Crystal  Symmetry  System  Method  Volume per atom [Å³ per atom]  measured
CdYZn  P-62m  -  r2SCAN  22  -
O8P2Rb2Ti  P-3  -  r2SCAN  16  -
IrMnV2  F-43m  -  r2SCAN  14  -
Sr2SbSnBi  P21/m  -  PET-MAD-S 1.6 (machine-learned potential)  37  -
RbSc(AsO4)F  Pna21  -  r2SCAN  16  -
Ca2CoO3  Immm  -  r2SCAN  12  Ca2CoO3 (Cm): volume 19.71 Å³/atom (diffraction)
Au9Ga3La  C2/m  -  r2SCAN  19  -
FeO5Te2  Pna21  -  r2SCAN+U  15  -
Fe2Mn  Cmcm  ε_biax = -1.2% in the (100) plane  r2SCAN  10  -
BiP (bismuth monophosphide)  C2/m  0.5 GPa  mBEEF  30  -
InMg3Sn4  Pmmm  -  BEEF-vdW  26  -
AgCaSi2Zn  I-4m2  -  r2SCAN  18  -
FrSb2S4  P-1  -  r2SCAN+rVV10  29  -
Br6CeLa  P-6  -  r2SCAN+U  32  -
Al2Au3PdZr2  P3m1  -  MACE-MPA-0 (machine-learned potential)  18  -
Mg6Te5Se  C2/m  -  WC  25  -
TaTiZn2  P4/mmm  -  r2SCAN  16  -
Bi2PSbSn2Zn2  P1  -  PET-OMat-S (machine-learned potential)  32  -
Au8GaGe2  P2/m  -  r2SCAN  18  -
β-indium(II) selenide  P63/mmc  -  r2SCAN+rVV10  30  -
4H-Ge  P63/mmc  -  PET-MAD-S 1.6 (machine-learned potential)  23  Ge (Fd-3m): volume 22.64 Å³/atom (298 K, diffraction)
Ca2Au  Cmce  -0.5% uniaxial strain along [100]  r2SCAN  34  -
PtSe6V2  C2/m  -  r2SCAN+rVV10  20  -
Ge2Pb5Si4Sn  Cm  -  HSE06  30  -
IrNa2O6Y  P21/c  -  r2SCAN  13  -
CuAu-I Ga0.5Al0.5As  -  4 GPa  PBEsol  22  -
Na2Sb2Se6Ti  C2/m  -  r2SCAN+rVV10  25  -
CaO5Ti2  Pmmn  -  r2SCAN  13  -
Ge6Se5Te  C2/m  -  MACE-MPA-0 (machine-learned potential)  24  -
Zr3Ga  Pm-3m  -  HISS  21  -
MgHfP2  R-3m  -  HSE06  19  -
Ce3PuRb4S8  R-3m  -  r2SCAN+rVV10  29  -